Computed values

Task: estimate the DFT (PBEsol) result for ordered Hf0.5Ti0.5O2 (I41/amd).
Answer: lowest zone-center optical phonon frequency (negative if imaginary) 106.3 cm⁻¹, Tr(κL)/3 at 300 K 2.276 W/m-K, lattice contribution to the thermal conductivity normal to the c axis at 300 K 2.085 W/m-K, κL along the c axis at 300 K 2.659 W/m-K and mean phonon thermal conductivity κph at 300 K, excluding phonon-isotope scattering 2.279 W/m-K

Q: What does r²SCAN+D4 give for Ga4P3SCl (Pmn21) (remark: or more)?
A: The highest hole effective mass in any crystal direction is 50 m₀.

Task: estimate the r²SCAN+U result for MnPd2O4 (I41/amd).
Answer: ΔEf -0.94 eV per atom

Q: What does DFT-LDA give for NiClBr (R3m)?
A: The net magnetic moment μ is 0.67 μB/atom.

Q: What does DFT (PBEsol) give for ScTa2C3 (P-3m1)?
A: The phonon contribution to the resistivity at T = 300 K along the best-conducting axis is 17.05 micro-ohm cm, the resistivity anisotropy ρ_max/ρ_min is 1.32, the electron-phonon resistivity at 77 K in the Ziman approximation is 2.25 micro-ohm cm, the phonon-limited TCR at 300 K is 0.46 % per K, the electron momentum relaxation time at 300 K (Drude model) is 8.9 fs and the unscreened plasma energy ħω_p calculated with the PBEsol functional is 5.19 eV.

Task: estimate the r²SCAN (on a learned potential's structures, which DFT didn't relax again where its forces were small, with any size correction from that potential's own relaxations) result for alpha-NaVO3 (ion: Na, by: vacancy, directions: 1).
Answer: Na migration energy Em (vacancy mechanism) 0.56 eV

Q: What does r²SCANh give for NaNO2 (Imm2)?
A: The ΔEf is -0.92 eV per atom.
Experiment gives NaNO2 (Imm2) a formation enthalpy of -85.9 kcal/mol (298 K).

Q: What does optB86b-vdW give for Ba(IO3)2 (Cm)?
A: The ΔEf is -1.16 eV per atom.
When Ba(IO3)2 (C2/c) is measured, the formation enthalpy is -1027 kJ/mol (compiled standard thermochemical table).

Task: estimate the r2SCAN meta-GGA result for Na6Fe(SO4)(OH)6 (R3).
Answer: D_calc 1.88 g/cm3, signed distance to the hull of all other phases (positive above) 161 meV per atom and cohesive energy (E_coh) 3.76 eV per atom

Q: What does r2SCAN meta-GGA give for TlMoO3 (Fd-3m)?
A: The D_calc is 7.97 g/cm3, the signed distance to the hull of all other phases (positive above) is 82 meV per atom, the cohesive energy (E_coh) is 4.97 eV per atom and the DOS at the Fermi level is 0.54 per eV per atom.

Q: What does DFT (PBEsol) give for L11 NiCu(11-20) (d_slab = 4.9 Å)?
A: The net magnetic moment μ is 0.18 μB/atom.

Q: What does DFT (PBEsol) give for TaVN2 (P-6m2)?
A: The density of electronic states g(E) within roughly 0.2 eV on either side of the Fermi level is 0.092 states/eV per atom, the G_Hill is 253.8 GPa, the VRH-averaged elastic modulus E is 613.6 GPa, the stiffness matrix element C11 is 644.8 GPa, the stiffness matrix element C12 is 200.8 GPa and the stiffness matrix element C13 is 150.5 GPa.

Task: estimate the DFT (PBEsol) result for LaNiAs (P63/mmc).
Answer: ΔEf -1.08 eV per atom

Task: estimate the DFT (PBE) result for Pb2SnF6 (P-1).
Answer: D_calc 6.24 g/cm3 and cohesive energy (E_coh) 4.10 eV per atom

Task: estimate the the learned potential PET-MAD, at its own relaxed structure and not DFT's result for Ca5Rh9Pb2B2 (P-6m2).
Answer: volume V after geometry optimisation with a machine-learned force field 17.49 Å^3/atom, formation energy from a machine learning potential at its own optimized geometries -0.581 eV per atom and ML-potential decomposition energy (negative if stable, all structures relaxed with the same potential) -16 meV per atom

Task: estimate the r²SCAN with spin-orbit coupling result for Bi2SeS2 (Pnma).
Answer: r2SCAN spin splitting at the valence band maximum 0.000 meV, αR (VBM, r2SCAN) 0.00 eV Å, CB-edge spin splitting Δc from r2SCAN 0.000 meV, Rashba parameter at the conduction band minimum (r2SCAN) 0.00 eV Å and valley splitting at the valence band maximum (r2SCAN) 0.000 meV

Task: estimate the r2SCAN meta-GGA result for ordered Hf0.75Zr0.25N (P4/mmm).
Answer: density of electronic states g(E) within roughly 0.2 eV on either side of the Fermi level 0.286 states/eV per atom

Task: estimate the r2SCAN meta-GGA result for ScMnAs (P-62m).
Answer: largest atom-resolved magnetic moment 3.48 μB, volume magnetization μ0M 0.68 T, magnitude of the spin polarization at the Fermi level 82 % and magnetic energy difference ΔE = E_other − EFM (lowest-energy other order) 54 meV per magnetic atom

Q: What does r²SCAN+rVV10, for the best-conducting or the mean polarisation give for CaGaN (P4/nmm)?
A: The photon energy at which the interband ε2 reaches 1 for the best-conducting or the mean polarization is 0.49 eV and the Epl of the lowest plasmon mode (best-conducting or average polarization) is 12.69 eV.

Q: What does PBE0 give for K2ThF6 (I4/mmm)?
A: The net magnetic moment μ is 0.00 μB/atom.

Q: What does PBE+U give for Bi2Mn4O9 (Pbam)?
A: The max. atomic spin moment ms is 4.230 μB.

Task: estimate the DFT (PBE) result for NbV2B6 (R-3m).
Answer: ΔEf -0.71 eV per atom

Q: What does r2SCAN meta-GGA give for alpha-Pt2Si ((001) biaxial strain, ε = +1.5%)?
A: The average volume per atom is 15.6 Å^3/atom.
Experimentally, unstrained Pt2Si (I4/mmm) has a volume of 15.49 Å³/atom (diffraction).

Task: estimate the r2SCAN meta-GGA result for CoSn2Ge (Cmce).
Answer: largest atom-resolved magnetic moment 0.91 μB, volume magnetization μ0M 0.00 T, magnitude of the spin polarization at the Fermi level 0.0 % and magnetic energy difference ΔE = E_other − EFM (lowest-energy other order) -23 meV per magnetic atom